Computed values

We ran r2SCAN+rVV10 on Y₂GeSe (space group R3̄m, no. 166) and found that its avg. Im ε_inter for λ from 800 to 2500 nm is 13.
When Sb (space group Pm-3m) is calculated with r2SCAN+rVV10, the interband ε2 at 3 eV is 1.8 and the interband ε2 at 5 eV is 0.48.
We ran r²SCAN on Ga3AlN2P2 (space group Cm) (+1.5% uniaxial strain along [010]) and found that its computed direct band gap is 0.578 eV.
When ZnMgCsBO₃Br₂ (space group R3, no. 146) is calculated with PBEsol, the elastic modulus C33 is 33.42 GPa, the elastic modulus C44 is 5.90 GPa, the νH is 0.342, the polycrystalline longitudinal sound velocity is 3.902 km s⁻¹, the polycrystalline shear wave velocity is 1.911 km s⁻¹ and the elastic Debye temperature θD is 219.1 K.
When the (30-1) surface of Ga2Al2GeSb2Te (space group C2) is calculated with r2SCAN+rVV10, the surface ionisation energy is 5.0 eV.
When MnTaVGe (space group F4̄3m, no. 216) is calculated with PBEsol, the atomic volume is 14 A^3/atom.
When a defect pair of arsenic substituting for germanium and nitrogen substituting for oxygen in rutile germanium dioxide is calculated with HSE06, the (+/0) thermodynamic transition level above the valence band edge is 1.54 eV and the (+/0) thermodynamic transition level below the conduction band edge is 2.20 eV.
We ran r²SCAN on TbCo2B2 (space group I4/mmm) and found that its λ at the reflectance dip is 410 nm and its R_min at the reflectivity dip is 35 %.
When arsenic substituting for selenium (next to 3 Al) in a sheet of AlInSe₃ (2.78% As substitution) is calculated with PBEsol, the computed largest spacing between adjacent energy levels near the Fermi level is 1.317 eV and the computed E_LUMO − E_HOMO is 0.000 eV.
We ran r2SCAN+U on La2ZnCoO6 (space group R-3) and found that its Neel temperature is 4.0 K, its mean-field ordering temperature is 6.6 K, its TCW is -18 K, its energy width of the spin-wave spectrum is 6.3 meV, its spin-wave velocity vsw (maximum) is 4.2 km s⁻¹ and its minimum magnon velocity v_min is 1.2 km s⁻¹.
When GaInZn₄O₇ (space group P6₃/mmc, no. 194) is calculated with r²SCAN, the atomic volume is 12 A^3/atom.
When the (100) facet of CdPb₂S₃ (space group Imm2, no. 44) (thickness t = 8.4 Å) is calculated with HSE06, the computed direct band gap is 1.943 eV.
When Mo₅Ru₄Nb (space group P4/mmm, no. 123) is calculated with PET-OMat-S (machine-learned potential), the elastic modulus C11 is 193.3 GPa, the elastic modulus C12 is 350.4 GPa, the elastic modulus C13 is 183.3 GPa, the elastic modulus C33 is 350.5 GPa and the elastic modulus C44 is 83.44 GPa.
When wolframite nickel tungstate (under biaxial strain of +0.75% in the (010) plane) is calculated with HSE06 (remark: not the ground state), the computed bandgap energy is 3.6 eV. In the lab, unstrained NiWO4 (monoclinic wolframite, P2/c) shows a band gap of 3.0 eV (powder, 300 K, optical absorption).
We ran r2SCAN+rVV10 and r2SCAN on Ba₃S₄I₂ (space group C2/c, no. 15) and found that its Fröhlich electron-phonon coupling parameter for holes is 4.96, its hole polaron binding energy is 101 meV and its mean longitudinal optical phonon energy is 19 meV.
We ran r²SCAN on Ca2La2Y (space group P-3m1) and found that its nearest-neighbour La–Y distance is 3.69 Å and its closest Ca–Ca contact distance is 3.80 Å.